First ionization energy
- iodine: 10.45 eV
- xenon: 12.13 eV
- cesium: 3.89 eV
- barium: 5.21 eV